Calculated properties

tetragonal intermetallic W<sub>8</sub>MnAl (space group P4/m)
functional: DFT (r2SCAN)
largest atomic moment: 3.34 μB
magnetisation: 0.24 T
size of the spin polarisation at Fermi level: 39 %
lead of parallel spins over the best other order: 21 meV per magnetic atom

cubic zinc beryllium telluride Zn<sub>3</sub>BeTe<sub>4</sub> (space group P-43m)
functional: r2SCAN+rVV10
bulk modulus: 54 GPa

cubic cesium rubidium vanadium nitride CsRbV<sub>2</sub>N<sub>4</sub> (space group F-43m), ε_[110] = -1%, uniaxial
functional: MS1
calculated band gap: 0.8 eV

diamond-cubic Ge (space group Fd-3m)
functional: DFT (r2SCAN)
electronic permittivity: 17.5
ionic permittivity: 0.00
refractive index: 4.18
birefringence: 0.000
reflectance below the gap: 0.377
electronic polarisability: 4.61 Å³ per formula unit
observed: electronic permittivity = 16 (square of refractive index), refractive index = 4 (diamond, 300 K)

rhombohedral sodium lithium plutonium chloride NaLi<sub>2</sub>PuCl<sub>6</sub> (space group R3)
functional: r2SCAN+U
volume: 24 Å³ per atom

tetragonal cesium potassium sulfide Cs<sub>3</sub>KS<sub>2</sub> (space group P-4m2)
functional: vdW-DF
energy of formation: -1.4 eV per atom

La4Au3Ag (space group Pmm2)
functional: hybrid DFT (HSE06)
energy of formation: -0.7 eV per atom

monoclinic lithium molybdenum oxide Li<sub>4</sub>Mo<sub>3</sub>O<sub>8</sub> (space group C2)
functional: derived from Berry phases for the Born charges (r2SCAN+U)
largest principal Born charge of Mo: 6.19 e

tetragonal intermetallic YSc<sub>2</sub>Fe (space group P4/mmm)
functional: DFT (r2SCAN)
permittivity at 633 nm (ε1): -2.4
permittivity at 633 nm (ε2): 15

PtNiSe4 (space group P2/m)
functional: rVV10
density of states within about 0.2 eV of the Fermi level: 0.460 states/eV per atom
shear modulus (Hill average): 26.97 GPa
Young's modulus (Hill average): 70.20 GPa
Poisson's ratio (Hill average): 0.301

Mo4WRu3 (space group I4/mmm)
functional: SevenNet-l3i5 (machine-learned potential)
energy of formation: 0.1 eV per atom

orthorhombic barium aluminum hydride BaAlH<sub>5</sub> (space group Pna2<sub>1</sub>), T = 300 K
functional: DFT (r2SCAN)
lattice thermal conductivity: 2.4 W/(m K)
isotopically pure lattice thermal conductivity: 2.4 W/(m K)
lattice thermal conductivity in 100 nm grains: 1.8 W/(m K)
lattice thermal diffusivity: 1.5 mm²/s
isochoric heat capacity: 1.61 MJ/(m³ K)
heat capacity weighted anharmonic linewidth percent of frequency: 3.9

trigonal rubidium thallium sulfide RbTlS (space group P3m1)
functional: DFT (PBEsol)
lowest optical phonon at the zone centre (negative if imaginary): 63.96 cm⁻¹
mean lattice thermal conductivity at 300 K: 1.135 W/(m K)
lattice thermal conductivity across the c axis at 300 K: 1.248 W/(m K)
lattice thermal conductivity along the c axis at 300 K: 0.908 W/(m K)
mean lattice thermal conductivity at 300 K with a single isotope of each element: 1.137 W/(m K)

rhombohedral Sc<sub>4</sub>MgB<sub>4</sub>ON<sub>2</sub> (space group R-3m), non-spin-polarized
functional: DFT (r2SCAN)
density: 3.71 g/cm³
cohesive energy: 6.18 eV/atom
states at Fermi level: 0.164 per eV per atom

silicon carbide (100) [F-43m] with a rock-salt magnesium oxide (100) overlayer, lattice match 2
functional: r2SCAN+rVV10
shortest distance across: 1.75 Å
interface dipole: -3.52 eV

tetragonal intermetallic LaScAu<sub>4</sub> (space group P4/mmm)
functional: DFT (r2SCAN)
states at the Fermi level: 0.45 per eV per atom

orthorhombic intermetallic HfZrIr<sub>2</sub> (space group Cmcm)
functional: DFT (r2SCAN)
bulk modulus: 208 GPa

tetragonal strontium silver bismuth antimonide SrAg<sub>2</sub>BiSb (space group P4/nmm)
functional: r2SCAN+rVV10
shear modulus: 19.2 GPa
Young's modulus: 51.9 GPa
Poisson ratio: 0.35
density: 7.87 g/cm³
hydrostatic bulk modulus: 57.7 GPa
universal anisotropy index: 0.23

Fe4Ni3 (space group I4/mmm)
functional: DFT (r2SCAN)
nearest neighbours (Fe–Ni): 2.40 Å

orthorhombic zinc aluminum fluoride ZnAlF<sub>5</sub> (space group Immm), electron carriers
functional: r2SCAN with spin–orbit coupling
highest power factor over relaxation time (300 K): 3.1 ×10¹⁰ W/(m K² s)
highest power factor over relaxation time (600 K): 8.7 ×10¹⁰ W/(m K² s)
highest power factor over relaxation time (900 K): 16 ×10¹⁰ W/(m K² s)

ScPd2Sn2 (space group Pmmn), (100) surface, ending in ScPd2Sn2 over ScPd2Sn2
functional: DFT (r2SCAN)
tensile surface stress averaged over directions: 1.9 N/m

rock-salt GeTe, valence-band holes
functional: HSE06 with spin–orbit coupling
highest power factor over relaxation time (with a coefficient of at least 100 microvolt per K, 300 K): 54 ×10¹⁰ W/(m K² s)

cubic BP
functional: BEEF-vdW
bulk modulus: 161 GPa
observed: bulk modulus = 173 GPa (zinc blende, elastic measurements)

NaBiSnS3 (space group P21/m), 119Sn Mössbauer spectrum
functional: r2SCAN+rVV10
isomer shift against CaSnO3 or SnO2 (Sn): 3.17 mm/s
quadrupole splitting (Sn): 1.16 mm/s
field gradient Vzz (Sn): -13.7 ×10²¹ V/m²
field gradient's asymmetry (Sn): 0.37